Calculated properties

crystal, symmetry, system, functional, remark, result, measured
NbTi2Zr2N5, C2/m, ε_biax = -1% in the (001) plane, r²SCAN, -, volume 10.7 Å³ per atom, -
4H-CrBaO3, P63/mmc, -, r2SCAN+U, -, spin polarisation of a current along its best direction 0.0 %; largest altermagnetic splitting 0.00 eV; mean altermagnetic splitting 0.000 eV; lead of the best altermagnetic order over the best other -56.1 meV per magnetic atom, -
ThBaSe3, Pnma, -, r²SCAN, -, density 6.51 g/cm³; energy above competing phases 17 meV/atom; cohesive energy 5.32 eV/atom, -
PtSeTe, P3m1, "sheet, 1 layer", r2SCAN+D3(BJ)-ATM, -, cleavage energy 0.41 J/m², -
Bi2Pd2Sb, R3m, -, "the learned potential PET-MAD, at its own relaxed structure and not DFT's", -, "volume in a learned potential, at its own relaxed structure 24.37 Å³ per atom; formation energy in a learned potential, at its own relaxed structures -0.261 eV per atom; energy above rivals in a learned potential, at its own relaxed structures 36 meV per atom", -
Y2Si2O7, C2/m, temperature: 300, "Boltzmann equation in PET-MAD, on a structure that the potential relaxed and DFT didn't", -, "mean lattice thermal conductivity at 300 K by the Boltzmann equation in a learned potential 8.06 W/(m K); lattice thermal conductivity in its best direction at 300 K by the Boltzmann equation in a learned potential 10.74 W/(m K); lattice thermal conductivity in its worst direction at 300 K by the Boltzmann equation in a learned potential 5.85 W/(m K); ratio of the best direction's lattice thermal conductivity to the worst's at 300 K by the Boltzmann equation in a learned potential 1.84; mean lattice thermal conductivity with one isotope of each element at 300 K by the Boltzmann equation in a learned potential 8.07 W/(m K); mean width of the phonons, as a share of their frequency, at 300 K by the Boltzmann equation in a learned potential 1.8 %", -
Lu2Se3, Fddd, -, HSE06, -, computed least direct gap 2.09 eV, -
ZnIn2I4, P21, -, HSE06, -, computed least direct gap 2.81 eV, -
Pb2OF2, Pnma, -, r2SCAN+rVV10, -, density 8.69 g/cm³; energy above competing phases 14 meV/atom; cohesive energy 4.22 eV/atom, Pb2OF2 (phase not stated): density = 8.16 g/cm³ (tetragonal)
NbLiN2, P21/m, -, r2SCANh, -, volume 10.4 Å³ per atom, -
glaserite-type V2ScK3O8, -, -, r²SCAN, -, computed least direct gap 3.63 eV, -
Be3P2, P42/nmc, -, r²SCAN, -, density 2.24 g/cm³; cohesive energy 3.97 eV/atom, "Be3P2 (cubic, anti-Mn2O3 type, Ia-3): density = 2.25 g/cm³ (298 K)"
Bi3Ni3Ti2Na, Imm2, -, r²SCAN, -, density 8.95 g/cm³; cohesive energy 3.78 eV/atom, -
Ca2O3H2, R-3m, -, r2SCAN+rVV10, -, density 2.74 g/cm³; energy above competing phases 12 meV/atom; cohesive energy 4.91 eV/atom, -
NbTe2, Fd-3m, -, r2SCAN+rVV10, -, share of sunlight that a flat surface absorbs 55 %; redness a* less yellowness b* 13, -
Sc3In2N5, R-3m, -, LDA, -, static permittivity 42.6, -
6H-SiC, P63mc, -1.5% uniaxial strain along [0001], Tersoff (force field), -, volume 10.0 Å³ per atom, "unstrained SiC (6-layer polytype, P63mc): volume = 10.36 Å³/atom (diffraction)"
IrRu3, Pm-3m, -, PET-OMAD-S (machine-learned potential), -, volume 13.5 Å³ per atom, -
CdP2, Pna21, -, HSE06+D3, -, volume 22.4 Å³ per atom, volume = 23.07 Å³/atom (diffraction)
K2TiO3, Cmcm, -, HSE06, without LO-TO splitting, top optical phonon 836 cm⁻¹, -
FeCs5O4, I-4, -, PBE, -, net moment 0.00 μB per atom, -
NaBa3N, P63/mmc, -, r²SCAN, -, plasma energy in r2SCAN 2.69 eV; phonon-limited resistivity at 77 K by Ziman's formula in r2SCAN 8.02 μΩ cm; rise of the phonon-limited resistivity with temperature at 300 K in r2SCAN 0.35 % per K; Drude lifetime of the electrons at 300 K 17.7 fs; ratio of the highest to the lowest resistivity by direction in r2SCAN 1.49; phonon-limited resistivity at 300 K along the best direction in r2SCAN 33.86 μΩ cm, -
SnPbO2, P4/nmm, "nanosheet, layer number N = 1", PBE+D3(BJ), -, cleavage energy 0.46 J/m², -
NiBe, Pm-3m, "(100) surface, no spin", PBE, -, surface energy 2.58 J/m², -
NdH9B2, Cm, -, r²SCAN, -, energy of formation -0.33 eV per atom, -
delafossite CuTaN2, R-3m, -, r²SCAN, -, volume 12.4 Å³ per atom, "volume = 12.38 Å³/atom (293 K, diffraction)"
LiI, P63/mmc, -, PBEsol, -, computed band gap 4.34 eV, LiI (Fm-3m): optical gap = 5.94 eV (lowest exciton peak)
Nb2Cs3Cl15, P321, -, r2SCAN+rVV10, -, energy of formation -1.69 eV per atom, -
Ni2Fe3, P4/mmm, ε_biax = -2.4% in the (001) plane, PBE, -, lattice constant a 2.436 Å; lattice constant c 18.70 Å; density 8.523 g/cm³; mean distance to the nearest neighbour 2.436 Å; shortest distance from Ni to its first shell of neighbours 2.436 Å; longest distance from Ni to its first shell of neighbours 2.524 Å, -
Cu3MnCsAs2, Pnma, -, r2SCAN+rVV10, -, density 6.33 g/cm³; energy above competing phases 36 meV/atom; cohesive energy 3.55 eV/atom; states at Fermi level 0.21 per eV per atom, -
Li4Co3O10P2, C2, -, r2SCAN+U, -, net moment 0.00 μB per atom, -
Cd3SSeTe, P3m1, -, r²SCAN, -, lowest optical phonon at the zone centre (negative if imaginary) 20.26 cm⁻¹, -